[PBEsol+DMFT] As2CsRh2 [I4/mmm], (101) slab, 7.7 Å thick layer: electronic specific heat coefficient Cel/T = 11.655 mJ/(mol K²)
[r2SCAN] AgCuSc [P4/mmm]: E_hull = 29 meV/atom, cohesive energy (E_coh) = 3.84 eV/atom, D(EF) = 0.35 per eV per atom, bare Sommerfeld coefficient = 2.49 mJ/(mol K²), density = 7.16 g/cm³
[r2SCAN] iron-boron-carbon amorphous alloy (66 at.% Fe, 29 at.% B and 5 at.% C) (remark: a learned potential made the glass): S_vib(300 K) = 2.61 k_B per atom, zero-point energy = 58.3 meV/atom
[PBEsol+DMFT] InTi, slab cut parallel to the (001) plane, film thickness ca. 10 Å, Miller–Bravais indices {10-10} in the underlying hexagonal lattice: electronic specific heat coefficient Cel/T = 12.106 mJ/(mol K²)
[r²SCAN+DMFT at 600 K with U = 4.3 eV, J = 0.62 eV and a fixed double counting, paramagnetic] filled skutterudite Fe4LaSb12, u: 4.3, j: 0.62, double counting: fixed, bands: r2scan, kelvin: 600: gap in the paramagnetic DMFT spectral function = 0.0 eV, m*/m_band (DMFT) = 1.30, electronic specific heat coefficient γ per formula unit from dynamical mean-field theory = 41.1 mJ/(mol K²), maximum persistent local magnetic moment along one axis in the paramagnetic state (DMFT) = 0.29 μ_B, largest equal-time local moment along one axis in DMFT = 1.567 μ_B [lab value: Fe4LaSb12 (Im-3): band gap = 0 eV (a metal, no gap), Sommerfeld coefficient = 122.1 mJ/(mol K²) (at low temperatures, by thermal-relaxation calorimetry, on a polycrystal)]
[a learned potential, harmonic, at constant volume, without any electrons' part, on a structure that the potential relaxed and DFT didn't] Fe2GdNaO12Ti4 [P42mc]: lattice specific heat Cv at 298 K (harmonic phonons, ML potential) = 384 J/(mol K)
[r2SCAN] MgO6WZr [P42nm]: heat capacity at constant volume (50 K) = 21.6 J/(mol K), heat capacity at constant volume (100 K) = 62.1 J/(mol K), heat capacity at constant volume (200 K) = 130.5 J/(mol K), heat capacity at constant volume (298 K) = 167.4 J/(mol K), heat capacity at constant volume (600 K) = 206.1 J/(mol K), heat capacity at constant volume (1000 K) = 217.8 J/(mol K)
[r²SCAN+rVV10] a-Hf25.3Y5.1Ti3.8O65.8 (remark: a learned potential made the glass): S_vib(300 K) = 2.41 k_B per atom, zero-point energy = 67.6 meV/atom
[r2SCAN] Ag2Ca2In3 [C2/m]: E_hull = 62 meV/atom, cohesive energy (E_coh) = 2.83 eV/atom, D(EF) = 0.41 per eV per atom, bare Sommerfeld coefficient = 6.79 mJ/(mol K²), density = 6.17 g/cm³
[PBEsol+DMFT] Ag4Cu3Ni2 [C2/m]: electronic specific heat coefficient Cel/T = 14.949 mJ/(mol K²)
[r²SCAN+rVV10] NiTa2Te6 [C2/m]: E_hull = 57 meV/atom, cohesive energy (E_coh) = 4.39 eV/atom, D(EF) = 0.28 per eV per atom, bare Sommerfeld coefficient = 6.03 mJ/(mol K²), density = 8.07 g/cm³, heat of formation with spin-orbit effects included = -0.314 eV/atom
[r2SCAN] Au: heat capacity at constant volume (50 K) = 16.1 J/(mol K), heat capacity at constant volume (100 K) = 22.0 J/(mol K), heat capacity at constant volume (200 K) = 24.1 J/(mol K), heat capacity at constant volume (298 K) = 24.6 J/(mol K), heat capacity at constant volume (600 K) = 24.9 J/(mol K), heat capacity at constant volume (1000 K) = 24.9 J/(mol K) [lab value: heat capacity = 25.6 J/(mol K) (fcc)]
[PBEsol] GeHfO4 [I41/amd]: lowest ω_opt(Γ) (< 0 if imaginary) = 100.1 cm⁻¹, mean clamped-ion dielectric constant = 4.308, mean linear expansion coefficient α at 300 K = 2.451 ×10⁻⁶ K⁻¹, macroscopic Grüneisen parameter at 300 K = 0.596, Cp at 300 K = 110.22 J/(mol K), entropy at 298.15 K = 109.98 J/(mol K)
[r2SCAN] Au3Sb2Sn [I4/mmm]: E_hull = 18 meV/atom, cohesive energy (E_coh) = 3.16 eV/atom, D(EF) = 0.34 per eV per atom, bare Sommerfeld coefficient = 4.86 mJ/(mol K²), density = 11.31 g/cm³, heat of formation with spin-orbit effects included = -0.056 eV/atom
[r²SCAN+rVV10] IrSeTe2Y4 [P2/m]: E_hull = 30 meV/atom, cohesive energy (E_coh) = 5.63 eV/atom, D(EF) = 0.52 per eV per atom, bare Sommerfeld coefficient = 9.92 mJ/(mol K²), density = 6.82 g/cm³, heat of formation with spin-orbit effects included = -1.537 eV/atom
[r2SCAN] BaPtSn [P213]: E_hull = 0.0 meV/atom, cohesive energy (E_coh) = 4.62 eV/atom, D(EF) = 0.20 per eV per atom, bare Sommerfeld coefficient = 1.41 mJ/(mol K²), density = 8.20 g/cm³, heat of formation with spin-orbit effects included = -0.938 eV/atom
[PBEsol+DMFT] Sn2Ti5Zn [I4/mmm]: electronic specific heat coefficient Cel/T = 28.368 mJ/(mol K²)
[r²SCAN+rVV10] C5H6AgClN2O4 [P-1]: heat capacity at constant volume (50 K) = 70 J/(mol K), heat capacity at constant volume (100 K) = 106 J/(mol K), heat capacity at constant volume (200 K) = 160 J/(mol K), heat capacity at constant volume (298 K) = 211 J/(mol K), heat capacity at constant volume (600 K) = 321 J/(mol K), heat capacity at constant volume (1000 K) = 388 J/(mol K)
[r²SCAN+rVV10] Ag2ICl4 [C2/m]: E_hull = 58 meV/atom, cohesive energy (E_coh) = 2.34 eV/atom, D(EF) = 0.71 per eV per atom, bare Sommerfeld coefficient = 11.69 mJ/(mol K²), density = 4.18 g/cm³, heat of formation with spin-orbit effects included = -0.481 eV/atom
[PBEsol+DMFT] Al6CoPt [Cm]: electronic specific heat coefficient Cel/T = 17.376 mJ/(mol K²)
[r2SCAN] BaLaIn6 [Pmm2]: E_hull = 87 meV/atom, cohesive energy (E_coh) = 3.04 eV/atom, D(EF) = 0.41 per eV per atom, bare Sommerfeld coefficient = 7.76 mJ/(mol K²), density = 6.82 g/cm³
[r2SCAN] AsCa2MgN [P4/mmm]: E_hull = 40 meV/atom, cohesive energy (E_coh) = 3.87 eV/atom, D(EF) = 0.005 per eV per atom, bare Sommerfeld coefficient = 0.060 mJ/(mol K²), density = 3.35 g/cm³
[r2SCAN] elpasolite AlH6K2Na: heat capacity at constant volume (50 K) = 29 J/(mol K), heat capacity at constant volume (100 K) = 69 J/(mol K), heat capacity at constant volume (200 K) = 109 J/(mol K), heat capacity at constant volume (298 K) = 138 J/(mol K), heat capacity at constant volume (600 K) = 197 J/(mol K), heat capacity at constant volume (1000 K) = 226 J/(mol K)
[r2SCAN] Sc3Se2 [Pnma]: E_hull = 20 meV/atom, cohesive energy (E_coh) = 4.88 eV/atom, D(EF) = 0.39 per eV per atom, bare Sommerfeld coefficient = 4.55 mJ/(mol K²), density = 4.87 g/cm³